| Compound | Symmetry | System | experiment | Theory | Remark | Volume [Å³/atom] |
|---|---|---|---|---|---|---|
| AgF6V | R-3, rhombohedral | - | - | r2SCAN+rVV10 | - | 11.8 |
| MnPRu | P-62m, hexagonal | - | - | DFT-PBE | - | 13.2 |
| β′-AgMg | - | +3% biaxial strain in the (001) plane | unstrained AgMg (Pm-3m): volume 18.16 Å³/atom (diffraction) | DFT-r2SCAN | doubtful: the k-mesh, or the interpolation on it, may be too coarse | 18.5 |
| NbSe2Cl2 | C2/m | - | NbSe2Cl2 (P-1): volume 23.68 Å³/atom (diffraction) | DFT-HSE06 | - | 28.4 |
| CHfN2Zr2 | I4/mmm, tetragonal | - | - | DFT-r2SCAN | - | 12.2 |
| Mn4P2Th | P4_2/mnm, tetragonal | - | - | r2SCAN+rVV10 | - | 15.3 |
| KO2Y | R-3m, rhombohedral | - | - | DFT-PBEsol | - | 15.7 |
| AgAl3 | I4/mmm, tetragonal | - | - | EAM (force field) | - | 16.7 |
| fcc Ca | Fm-3m, cubic | - | volume 43.63 Å³/atom (299 K, diffraction) | DFT-PBEsol | - | 40.6 |
| Al3Pt2 | P-3m1, trigonal | - | - | DFT-r2SCAN | - | 15.9 |
| N2O2PTa | Fdd2, orthorhombic | - | - | r2SCAN+rVV10 | - | 10.1 |
| hcp Mg | P63/mmc | at 0.5 GPa | Mg (P63/mmc) at ambient pressure: volume 23.79 Å³/atom (diffraction) | DFT (LDA) | - | 21.3 |
| As3Ti4 | I-43d, cubic | - | - | DFT-r2SCAN | - | 16.1 |
| Cu3LuSe3 | P-31m, trigonal | - | - | DFT-r2SCAN | - | 19.2 |
| AlBP2 | P-4m2 | +1% uniaxial strain along [100] | - | DFT-PBEsol | - | 15.8 |
| CuS2Y | P3m1, trigonal | - | CuS2Y (Pnma): volume 21.06 Å³/atom (diffraction) | r2SCAN+rVV10 | - | 20.0 |
| hcp Cd | P63/mmc | - | volume 21.59 Å³/atom (diffraction) | MACE-MPA-0 (machine-learned potential) | - | 23.0 |
| AsNbSi | P4/nmm, tetragonal | - | volume 16.04 Å³/atom (diffraction) | DFT-PBE | - | 16.3 |
| KBaNbO4 | C2/m | - | - | DFT-r2SCAN | - | 18.4 |
| bcc Na | - | - | volume 39.49 Å³/atom (293 K, diffraction) | revTPSS | - | 36.0 |
| HfAl2 | P6/mmm | - | - | DFT-r2SCAN | - | 17.4 |
| Ag2Sn | Fm-3m, cubic | - | - | DFT-PBEsol | - | 21.9 |
| Ca3N6Re2 | I4/mmm, tetragonal | - | - | DFT-PBEsol | - | 12.8 |
| Co5Ga3 | Immm, orthorhombic | - | - | DFT-r2SCAN | - | 11.6 |
| CHfNb | R3m, rhombohedral | - | - | DFT-PBEsol | - | 14.8 |
| Cr2H13Li5 | C2/m, monoclinic | - | - | DFT-PBEsol | - | 7.4 |
| K2BeO2 | P21/c | - | - | DFT-r2SCAN | - | 15.9 |
| Ca2MgO6W | Fm-3m, cubic | - | Ca2MgO6W (P21/c): volume 11.60 Å³/atom (293 K, diffraction) | DFT-PBEsol | - | 11.8 |
| PtCu2Al | Fm-3m | - | - | DFT-PBEsol | - | 13.0 |
| BaCl3O3Re | P2_1, monoclinic | - | - | r2SCAN+rVV10 | - | 22.1 |
| Cu3PS4 | P-43m, cubic | - | Cu3PS4 (Pmn21): volume 17.52 Å³/atom (diffraction) | DFT-r2SCAN | - | 17.2 |
| CuNi | Pmmn, orthorhombic | +0.75% biaxial strain in the (001) plane | - | DFT-PBEsol | - | 11.0 |